Formula; Symmetry; Case; Method; Remark; Average volume per atom [Å³ per atom]; lab value
W2Si; P-3m1, No. 164; -; r2SCAN+rVV10; -; 15; -
Ba6Cu5O15; R32, No. 155; -; DFT-r2SCAN; -; 14; -
BaMg2Sb2; Fddd; -; PET-OMAD-S (machine-learned potential); -; 32; BaMg2Sb2 (P-3m1): volume 31.92 Å³/atom (diffraction)
MgZrZn; P4/nmm, No. 129; +1.2% biaxial strain in the (001) plane; PET-MAD-S 1.6 (machine-learned potential); doubtful: it relaxed to a cell whose proportions differ from the given one's by over 8%; 20; -
ilmenite-type LiNbO3; R-3; -; PET-OMat-S (machine-learned potential); -; 12; volume 11.26 Å³/atom (diffraction)
CsK2Sr2Cl7; C2/m, No. 12; -; r2SCAN+rVV10; -; 35; -
orthorhombic molybdenum nickel boride; -; -; DFT-r2SCAN; -; 10; volume 10.23 Å³/atom (diffraction)
CoNb3Se6; P6322, No. 182; -; DFT-r2SCAN; -; 20; -
La3RhIn3Ge2; P-62m, No. 189; -; DFT-r2SCAN; -; 25; -
La2MgPtSe5; Pc, No. 7; -; r2SCAN+rVV10; -; 24; -
Ti2Co3NiAl6; I4mm; at 1.5 GPa; DFT-r2SCAN; -; 13; -
SrGa2Te4; I422; -; DFT-r2SCAN; -; 34; SrGa2Te4 (Cccm): volume 32.54 Å³/atom (diffraction)
Rb2BaMgBi2; Pmc21, No. 26; -; r2SCAN+rVV10; -; 39; -
ZrIn2; Fddd, No. 70; -; DFT-HSE06; -; 23; -
RbLuF4; Cmcm, No. 63; -; DFT-r2SCAN; -; 20; -
BaCu2O3; Cmmm, No. 65; -; MACE-MPA-0 (machine-learned potential); -; 16; -
Ta2WMoSe8; P-6m2, No. 187; -; rev-vdW-DF2; -; 21; -
Mg2PN3; Cmc21; +2.4% uniaxial strain along [010]; DFT-HSE06; -; 11; unstrained Mg2PN3 (Cmc21): volume 10.87 Å³/atom (diffraction)
CoTeBr; R3m; -; r2SCAN+rVV10; -; 23; -
SrCu2O3; Cmmm; -; DFT (LDA); -; 13; -
BeSiS3; C222, No. 21; -; r2SCAN+rVV10; -; 18; -
Rb2TaMnF6; Fm-3m; -; MACE-MPA-0 (machine-learned potential); -; 18; -
Li4MnSn2Se7; Cc, No. 9; -; r2SCAN+rVV10; -; 25; -
La8Ru2Rh3; C2/m, No. 12; -; DFT-r2SCAN; -; 30; -
Hf2RhCu; P4/mmm; -; r2SCAN+SOC; -; 17; -
NiFe6Ge6; Immm; -; DFT-PBEsol; -; 13; -
Zr4CdGa; I422, No. 97; -; DFT-PBEsol; -; 21; -
V2Fe3Pt4; C2/m, No. 12; -; DFT-r2SCAN; -; 14; -
K3NdAc2Te6; C2/m, No. 12; -; r2SCAN+rVV10; -; 39; -
NaAgNpCl6; P-31c; -; r2SCAN+U; -; 27; -
Y2CuGa12; P4/nbm, No. 125; -; DFT-r2SCAN; -; 18; -
B6PAs3Sb2; P3m1, No. 156; -; PET-OMat-S (machine-learned potential); -; 15; -